Compound  Symmetry  Theory  Result  experiment
chalcopyrite As2CdSi  I-42d, no. 122  PBEsol, harmonic  vibrational entropy at 298 K by PBEsol 135.2 J/(mol K); lowest phonon among the waves that double the cell (negative if imaginary) by PBEsol 39 cm⁻¹; highest phonon at Γ without the LO shift by PBEsol 380 cm⁻¹; mean phonon frequency by PBEsol 192 cm⁻¹; zero-point energy by PBEsol 35.7 meV per atom; ratio of the lowest phonon gap's upper edge to its lower by PBEsol (1 if there is no gap) 1.61  standard entropy 150.8 J/(mol K)
K4P2Zn  R-3m, no. 166  PBEsol, harmonic  vibrational entropy at 298 K by PBEsol 287.7 J/(mol K); lowest phonon among the waves that double the cell (negative if imaginary) by PBEsol 28 cm⁻¹; highest phonon at Γ without the LO shift by PBEsol 413 cm⁻¹; mean phonon frequency by PBEsol 131 cm⁻¹; zero-point energy by PBEsol 24.4 meV per atom; ratio of the lowest phonon gap's upper edge to its lower (1 if there is no gap) by PBEsol 1.75  highest zone-centre phonon 415 cm⁻¹ (powder, far-infrared absorption)
AlN4SbZn2  Pc, no. 7  PBEsol, harmonic  vibrational entropy at 298 K by PBEsol 142.4 J/(mol K); lowest phonon among the waves that double the cell (negative if imaginary) by PBEsol 86 cm⁻¹; highest phonon at Γ without the LO shift by PBEsol 730 cm⁻¹; mean phonon frequency by PBEsol 396 cm⁻¹; zero-point energy by PBEsol 73.7 meV per atom; ratio of the lowest phonon gap's upper edge to its lower (1 if there is no gap) by PBEsol 1.3  -
CuRbS4Sm2  Cmcm, no. 63  PBEsol, harmonic  vibrational entropy at 298 K by PBEsol 277.6 J/(mol K); lowest phonon among the waves that double the cell (negative if imaginary) by PBEsol 25 cm⁻¹; highest phonon at Γ without the LO shift by PBEsol 325 cm⁻¹; mean phonon frequency by PBEsol 168 cm⁻¹; zero-point energy by PBEsol 31.2 meV per atom; ratio of the lowest phonon gap's upper edge to its lower (1 if there is no gap) by PBEsol 1.25  -
Cs2I6Pd  Fm-3m, no. 225  PBEsol, harmonic  vibrational entropy at 298 K by PBEsol 502.2 J/(mol K); lowest phonon among the waves that double the cell (negative if imaginary) by PBEsol 19 cm⁻¹; highest phonon at Γ without the LO shift by PBEsol 201 cm⁻¹; mean phonon frequency by PBEsol 74 cm⁻¹; zero-point energy by PBEsol 13.7 meV per atom; ratio of the lowest phonon gap's upper edge to its lower (1 if there is no gap) by PBEsol 1.18  -
DyPdSn  Pnma  PBEsol, harmonic  vibrational entropy at 298 K by PBEsol 128.1 J/(mol K); lowest phonon among the waves that double the cell (negative if imaginary) by PBEsol 39 cm⁻¹; highest phonon at Γ without the LO shift by PBEsol 202 cm⁻¹; mean phonon frequency by PBEsol 113 cm⁻¹; zero-point energy by PBEsol 21.1 meV per atom; ratio of the lowest phonon gap's upper edge to its lower (1 if there is no gap) by PBEsol 1.15  -
CsHoTe3Zn  Cmcm, no. 63  PBEsol, harmonic  vibrational entropy at 298 K by PBEsol 292.2 J/(mol K); lowest phonon among the waves that double the cell (negative if imaginary) by PBEsol 10 cm⁻¹; highest phonon at Γ without the LO shift by PBEsol 186 cm⁻¹; mean phonon frequency by PBEsol 93 cm⁻¹; zero-point energy by PBEsol 17.3 meV per atom; ratio of the lowest phonon gap's upper edge to its lower (1 if there is no gap) by PBEsol 1  -
DyLi3Sb2  P-3m1, no. 164  PBEsol, harmonic  vibrational entropy at 298 K by PBEsol 189.6 J/(mol K); lowest phonon among the waves that double the cell (negative if imaginary) by PBEsol 43 cm⁻¹; highest phonon at Γ without the LO shift by PBEsol 405 cm⁻¹; mean phonon frequency by PBEsol 206 cm⁻¹; zero-point energy by PBEsol 38.4 meV per atom; ratio of the lowest phonon gap's upper edge to its lower (1 if there is no gap) by PBEsol 1.46  -
Cs2SnI6  Fm-3m  PBEsol, harmonic  vibrational entropy at 298 K by PBEsol 542.7 J/(mol K); lowest phonon among the waves that double the cell (negative if imaginary) by PBEsol 10 cm⁻¹; highest phonon at Γ without the LO shift by PBEsol 158 cm⁻¹; mean phonon frequency by PBEsol 63 cm⁻¹; zero-point energy by PBEsol 11.7 meV per atom; ratio of the lowest phonon gap's upper edge to its lower (1 if there is no gap) by PBEsol 1.19  -